First-principles data

Task: estimate the HSE06 with spin–orbit coupling result for conduction-band electrons in cesium ytterbium bromide (CsYbBr₃) in Pm3̄m, #221.
Answer: maximum power factor divided by relaxation time at 600 K with a Seebeck coefficient magnitude of at least 100 μV/K 6.7 ×10¹⁰ W/(m K² s) and maximum power factor divided by relaxation time at 900 K with a Seebeck coefficient magnitude of at least 100 μV/K 15 ×10¹⁰ W/(m K² s)

Task: estimate the r2SCAN+rVV10 result for the FePt(100)/YNiBi(110) interface (remark: this method failed a lab check: work of separation).
Answer: interface separation energy 3.33 J m-2

Task: estimate the DFT-LDA result for In₃Al₃N₂As₄ in P3m1, #156.
Answer: calculated band gap E_g 0.00 eV

Q: What does r2SCAN+rVV10 give for Sc3SiTe2 in C2/m?
A: The calculated band gap E_g is 0.00 eV.

Q: What does Eliashberg theory (on r2SCAN's linear response, with PBEsol's spin-orbit correction) give for intermetallic BaPtIn₆ in P4/mmm, #123?
A: The r2SCAN electronic specific heat coefficient γ, including any spin-orbit correction is 7.89 mJ/(mol K²), the r2SCAN superconducting critical temperature from the anisotropic Eliashberg equations with any spin–orbit coupling (SOC) correction applied is 0.0 K, the electron-phonon interaction constant λ is 0.36, the isotropic Eliashberg T_c is 0.0 K, the λ⟨ω²⟩ (r2SCAN, with any SOC correction) is 46 meV² and the ω_log (r2SCAN, with any SOC correction) is 9.1 meV.

Q: What does vdW-DF-cx give for FeV2O4 in Fd-3m?
A: The isotropic modulus of rigidity is 42.3 GPa, the isotropic Young's modulus is 118 GPa, the effective isotropic Poisson ratio is 0.398, the C11 is 236 GPa, the C12 is 171 GPa and the C13 is 171 GPa.

Q: What does r2SCAN meta-GGA give for calcium zirconium oxide (Ca₂Zr₇O₁₆) in R3̄, #148?
A: The r2SCAN high-frequency relative permittivity is 4.48.

When SmScO3 (Pnma) is measured, the static permittivity is 24 (capacitance at room temperature).
Task: estimate the PBE0 result for samarium scandium oxide in Pnma, #62.
Answer: static relative permittivity 23.2